Simulation summary

[r²SCAN+rVV10] SrAl2Cl8 (I41/acd): volume = 29.5 Å³/atom
[HSE06] Cr2GeVTe6 (R3): calculated band gap Eg = 0.00 eV
[PET-OMat-S+D3(BJ) (machine-learned potential)] tetragonal RbCaSb (#129): heat of formation = -0.80 eV per atom
[r²SCAN+U] perovskite SmCrO3: volume = 11.3 Å³/atom; vs expt.: SmCrO3 (Pm-3m): volume 11.50 Å³/atom (diffraction)
[r²SCAN+rVV10] BaGa2Bi2 (I4/mmm): average interband ε₂ between 800 and 2500 nm = 20
[r2SCAN] tetragonal Ca2MnRh4As3 (#115): heat of formation = -0.84 eV per atom
[r2SCAN] tetragonal SrCo4Ge6 (#121): 450 nm reflectance = 50 %, 550 nm reflectance = 55 %, 633 nm reflectance = 53 %, 650 nm reflectance = 53 %
[HSE06] orthorhombic RaMgS2 (#59): calculated direct band gap = 3.42 eV, calculated electronic band gap Eg with SOC included = 3.40 eV, calculated lowest direct bandgap including spin-orbit interaction = 3.40 eV
[r2SCAN] orthorhombic CaLaGaO4 (#62): S11 at 0 K = 10.3 1/TPa, S22 at 0 K = 9.27 1/TPa, S33 at 0 K = 7.87 1/TPa, S12 at 0 K = -4.05 1/TPa, S13 at 0 K = -2.48 1/TPa, S23 at 0 K = -2.73 1/TPa
[r²SCAN+rVV10 with HSE06 band edges] monoclinic PbTi3O7(100) covered by orthorhombic Sr2PdO3(001): valence band offset of Sr2PdO3 with respect to PbTi3O7 = 1.39 eV, conduction band offset of Sr2PdO3 with respect to PbTi3O7 = 0.13 eV
[r2SCAN] ScZr6N8 (Fm-3m): calculated band gap Eg = 0.00 eV
[r²SCAN+U] orthorhombic Na2PbNiO4 (#57): incompressibility = 104 GPa
[r²SCAN+U] tetragonal CrIrSbO6 (#102): local magnetic moment on Cr = 2.38 μB, local magnetic moment on Ir = -0.42 μB
[r²SCAN+rVV10] SnO (P31c), (21-30) surface: surface formation energy = 0.45 J/m2
[r²SCAN+rVV10] orthorhombic Fr2TeS2 (#36): Vzz(Te) = -95.0 ×10²¹ V/m², asymmetry parameter of the electric field gradient at Te = 0.31, Vzz(S) = 21.7 ×10²¹ V/m², asymmetry parameter of the electric field gradient at S = 0.06, S quadrupolar coupling constant CQ (absolute value) = 36.5 MHz, maximum sulfur nuclear quadrupole resonance (NQR) frequency = 18.3 MHz
[r²SCAN+rVV10 with HSE06 band edges] orthorhombic CsTmZnTe3 (#63), praseodymium atom occupying a thulium lattice site (Pr_{Tm}), at the chemical potential limit most favorable to the defect: formation energy (charge 0, Fermi level at VBM) = 0.02 eV
[r2SCAN] cubic La4NiZn (#216): imaginary part of the dielectric constant due to interband transitions at 3 eV = 10, imaginary part of the dielectric constant due to interband transitions at 5 eV = 5.0
[r²SCAN and r²SCAN+rVV10] monoclinic Tl2ZrSe3 (#11): static k value = 28.3
[r²SCAN+U shifted to the HSE06 gap] Ni5O4(AsO4)2 (C2): refractive index nb at 589 nm = 2.13, principal refractive index at 589 nm (axis inclined 45° to c) = 2.13, n(589 nm) at 38° from the a axis = 2.57
[r2SCAN] HfPt3Al (C2/m): density of states at the Fermi energy = 0.30 per eV per atom
[r2SCAN] AgCuCdSiSe4 (I-4) (remark: without LO-TO splitting): ω_max(Γ) = 400 cm⁻¹
[PBEsol] monoclinic NaAg2TiF7 (#8) (remark: doubtful): harmonic average of the effective mass of holes over crystal directions = 5.559 mₑ
[LDA] tetragonal Zr2AuGe2 (#127): volume = 17.5 Å³/atom
[r2SCAN] rhombohedral SrPd12P6 (#166): Pd 4d orbital occupancy per atom = 9.1, EF-referenced center of mass of the occupied Pd 4d partial DOS = -3.73 eV, P 3p orbital occupancy per atom = 3.6, EF-referenced center of mass of the occupied P 3p partial DOS = -5.13 eV